Computed values

Experiment gives CsInCl3 (charge-ordered distorted double perovskite, I4/m) an optical gap of 3.0 eV (300 K, optical absorbance). When cesium indium chloride (CsInCl₃) (space group Fm-3m) is calculated with r²SCAN, the calculated minimum direct band gap is 2.339 eV.
We ran HSE06+D3 on a sheet of ScOCl (space group Pmmn) (3 layers) and found that its calculated minimum direct band gap is 6.045 eV.
We ran DSH on C₃ClN (space group P2₁/m) (at 1.5 GPa) and found that its calculated minimum direct band gap is 6.367 eV.
We ran evGW@r2SCAN on yttrium(III) selenide (Y₂Se₃) (space group P-3m1) and found that its calculated minimum direct band gap is 2.818 eV.